Calculated properties

DFT-PBEsol predicts that Zn2Co2La (I4/mmm) has a density of states within about 0.2 eV of the Fermi level of 0.714 states/eV per atom, a shear modulus (Hill average) of 32.33 GPa, a Young's modulus (Hill average) of 88.18 GPa, an elastic constant C11 of 158.9 GPa, an elastic constant C12 of 56.56 GPa and an elastic constant C13 of 96.77 GPa. DFT (r2SCAN) predicts that polar Dion–Jacobson phase Nb2NdCsO7 has a largest longitudinal e of 1.66 C/m², a largest longitudinal d of 10.1 pC/N, a largest shear d of 21.3 pC/N, a size of hydrostatic d of 4.2 pC/N, a largest longitudinal g of 38.6 mV m/N and a largest thickness coupling k2 of 5.6 %. r²SCAN+U gives VNa2Cs3F9 (C2/m) an electron density of states mass of 21 m_e, an effective density of conduction states at 300 K of 2.4e+21 per cm³, a distance to the next conduction band of its spin of 0.00 eV, a distance to the conduction bottom of the other spin of 0.72 eV, a hole density of states mass of 16 m_e and an effective density of valence states at 300 K of 1.6e+21 per cm³. r²SCAN+rVV10 gives Bi(0001) on Ti-ended Ti3SiC2(0001) (312 MAX structure) a work of separation of 1.84 J/m², a work of adhesion (at most twice the metal's surface energy) of 0.62 J/m², a contact angle of 0 degrees and a spacing of 2.43 Å. DFT (r2SCAN) predicts that Mn4ZrHf (P63mc) has a mean Bader charge (Hf) of 1.07 e, a mean Bader charge (Zr) of 1.18 e and a mean Bader charge (Mn) of -0.56 e. r²SCANh gives C11b MoSi2 an energy of formation of -0.52 eV/atom. Measurements on it find a formation enthalpy of -137 kJ/mol (at 298 K, by combustion calorimetry). DFT-PBEsol gives the (11-20) surface of MgAuP (P3m1) (10.3 Å film) a surface electron affinity of 4.63 eV. DFT (r2SCAN) gives Ti2TaNbCu8 (C2/m) (+2% biaxial strain in the (010) plane, other dimensions held) a mean distance to the nearest neighbour of 2.509 Å, a shortest distance from Ta to its first shell of neighbours of 2.542 Å and a longest distance from Ta to its first shell of neighbours of 2.802 Å.